DFT results

Y2Co9Si (#71)
functional: r²SCAN
remark: 42% if the elements aren't told apart
share of the equilibrium shape on its main form of face: 25 %

Ca2Ir3PdAs4 (#115), 193Ir Mössbauer resonance
functional: r²SCAN
mean isomer shift against Ir metal: -0.04 mm/s

Au2SnTe2S (Cmc21)
functional: r2SCAN+rVV10
volume: 28.9 Å³/atom

Cs2KIrH6 (#225), (110) face, 9.3-Å-thick slab
functional: HSE06
surface electron affinity: 1.50 eV

C12H20Ca2CuN6O22 (#2)
functional: r2SCAN+rVV10
energy above hull: 253 meV/atom
cohesive energy: 4.69 eV/atom
density: 2.10 g/cm³

(HfO2)0.76(SiO2)0.24 glass
functional: r2SCAN+rVV10
remark: a learned potential made the glass
Cahill-Pohl minimum thermal conductivity at 300 K: 0.91 W/(m K)
Cahill-Pohl minimum thermal conductivity at high temperature: 1.0 W/(m K)
longitudinal speed of sound: 4.78 km/s
transverse speed of sound: 2.51 km/s

orthorhombic Sc2W3O12
functional: r²SCAN
formation energy: -2.79 eV/atom
experiment: formation enthalpy = -4657 kJ/mol

HgBeTe2 (#33)
functional: r2SCAN+rVV10
formation energy: -0.30 eV/atom

Sc2Mn2Ga2C (#12)
functional: GGA-PBEsol
computed band gap: 0.00 eV

Cr2PdC (#160)
functional: r²SCAN
colour CIELAB (L*): 78
colour CIELAB (a*): 3
colour CIELAB (b*): 1
colour CIELAB (C*): 3

C4H4O2 (#2), pressurized to 4 GPa
functional: HSE06+D3
lattice constant a: 4.714 Å
lattice constant b: 6.306 Å
lattice constant c: 6.552 Å
density: 1.674 g/cm³
mean distance to the nearest neighbour: 1.127 Å
shortest distance from O to its first shell of neighbours: 1.020 Å
experiment: C4H4O2 (P-1): a = 5.067, b = 7.064, c = 7.163 Å (single crystal, 226 K, single-crystal X-ray diffraction, on the paper's own axes)

Si2(CN2)N2 (Aea2), interstitial H
functional: r2SCAN with HSE06 band edges
transition level above valence band (+1/-1): 2.77 eV
transition level below conduction band (+1/-1): 3.01 eV

CoZr/a-SiO2
functional: r²SCAN
remark: a learned potential made the glass
effective work function: 3.425 eV
work function of the parted electrode: 3.179 eV

ordered Mg0.75Zn0.25O (#8), O self-interstitial, at the chemical potential limit most favorable to the defect
functional: r2SCAN with HSE06 band edges
formation energy with Fermi level in mid gap: 2.60 eV

AgInSn2 (#123), shear strain of +4.5% between the [100] and [001] directions
functional: PET-OMat-S (machine-learned potential)
lowest optical phonon at the zone centre (negative if imaginary): 35.80 cm⁻¹

Mg2SnGeP4 (#82), substitutional Sb on the Sn site
functional: r2SCAN with HSE06 band edges
emission width at 300 K (hole capture at charge 0): 0.31 eV